Within r²SCAN+rVV10, Ba6Bi5Sb4 in No. 71 is found to have an E_f of -1.00 eV per atom.

Within GW (G₀W₀@PBE), ordered Ga1.5Al0.5O3 in No. 146 is found to have a calculated minimum vertical band gap of 5.542 eV. In the lab, Ga1.5Al0.5O3 (alloy, monoclinic beta, C2/m) shows a band gap of 5.15 eV (film, XPS energy loss onset).

Within r2SCAN, MgAuGa in P4/nmm is found to have a magnetization M of 0.00 μ_B/atom.

LuMnCoSi2 in No. 119 (double counting: fixed, kelvin: 600) was studied in PBEsol+DMFT at 600 K with a fixed double counting, where its proportion of states on the magnetic ions at the poorer edge of the DMFT band gap, defined as 0 if the gap is absent or set by a broad band equals 0.0 %.